Calculated properties

Q: What does DFT-r2SCAN give for LaRh3Si2 in P6/mmm?
A: The calculated band gap Eg is 0.0 eV.
As measured, LaRh3Si2 (Imma) has a band gap of 0 eV (a metal, no gap).

Q: What does r²SCAN+U give for Pb2Fe5O9 in Cm?
A: The max. atomic moment is 3.96 Bohr magnetons, the volume magnetization μ0M is 0.00 T and the energy gain of the FM state over the most stable alternative spin configuration is -115.4 meV per magnetic atom.

Task: estimate the DFT-PBE result for zinc-blende cadmium telluride (biaxial ε∥ = -2.4%, (001) plane).
Answer: volume per atom 36 A^3/atom
In experiments on unstrained CdTe (F-43m), the volume is 34.01 Å³/atom (diffraction).

Q: What does rev-vdW-DF2 give for WSiC₂ in #156?
A: The enthalpy of formation is 0.2 eV/atom.

Task: estimate the DFT-r2SCAN result for Fe₃CoBe₂ intermetallic in #42.
Answer: density 6.76 g/cm³, E_compound − E_competing phases 119 meV atom⁻¹, cohesive energy of the solid 4.47 eV/atom and density of states at the Fermi energy 0.45 per eV per atom

Task: estimate the LAK result for CsCl-type YIr.
Answer: volume per atom 21 A^3/atom
Experiment gives it a volume of 19.65 Å³/atom (diffraction).

Q: What does DFT-r2SCAN give for La5Mg in R32?
A: The net magnetic moment μ is 0.0 Bohr magnetons per atom.

Q: What does DFT-r2SCAN give for a (100)-oriented LuPS surface in #62?
A: The surface energy per unit area is 0.4 J/m2.

Task: estimate the r²SCAN+U result for Pb₃Ni₂O₄(PO₄)₂ in #12.
Answer: density 6.59 g/cm³, E_compound − E_competing phases 66 meV atom⁻¹ and density of states at the Fermi energy 0.17 per eV per atom

Q: What does DFT-PBEsol give for Mg2Zn3Se5 in R3m?
A: The calculated band gap Eg is 1.5 eV.

Task: estimate the DFT (LDA) result for TiSiC₂ in #115.
Answer: enthalpy of formation -0.1 eV/atom

Task: estimate the r²SCAN+rVV10 result for manganese palladium iodide (MnPdI) in #160.
Answer: volume per atom 22 A^3/atom

Task: estimate the DFT-r2SCAN result for silver cadmium oxide (Ag₂CdO₂) in #92.
Answer: density 7.37 g/cm³, E_compound − E_competing phases 20 meV atom⁻¹ and cohesive energy of the solid 3.07 eV/atom

Q: What does r²SCAN+rVV10 give for ordered Cs₀.₅Rb₀.₅ScCl₃ in #194?
A: The density is 3.20 g/cm³, the E_compound − E_competing phases is 28 meV atom⁻¹ and the cohesive energy of the solid is 4.12 eV/atom.

Task: estimate the DFT-r2SCAN result for TiS₂ (titanium disulfide) in #141.
Answer: volume per atom 20 A^3/atom
Experiment gives TiS2 (C2/m) a volume of 39.12 Å³/atom (diffraction).

Task: estimate the a test of r²SCAN's magnetic order (no splitting calculated) result for iron titanium sulfide (Fe₂TiS₄) in #121.
Answer: mean altermagnetic spin-splitting energy calculated with the HSE06 hybrid functional 0.000 eV